formula & symmetry & system & functional & calculated smallest direct gap [eV] & experiment \\
\hline
SrPtI6 & R-3m & - & DD-RSH-CAM & 0.940 & - \\
InLaSe$_2$ & #160 & - & r2SCAN+rVV10+SOC & 1.995 & - \\
SiSSe & #24 & - & DFT-LDA & 2.425 & - \\
antifluorite dipotassium monoxide & - & - & rMS-RPBEl & 2.358 & - \\
cadmium diiodide (CdI$_2$) & #164 & atomically thin sheet, layer count 4 & PBEsol+D3(BJ) & 2.442 & CdI2 (P63mc): smallest direct gap 3.8 eV (at an unstated temperature, by optical reflectivity, on a single crystal) \\
vacancy-ordered double perovskite cesium hexachlorotellurate(IV) & - & (111) face, 18.1 Å thick & DFT (PBEsol) & 2.697 & - \\
TaScN$_2$O & #26 & fixed YTaN$_2$O cell & MN12-SX & 2.919 & - \\
ZnMg$_2$O$_3$ & - & (001)-oriented film, approximately 13 Å thick, {100} in cubic notation & HSE12s & 4.441 & - \\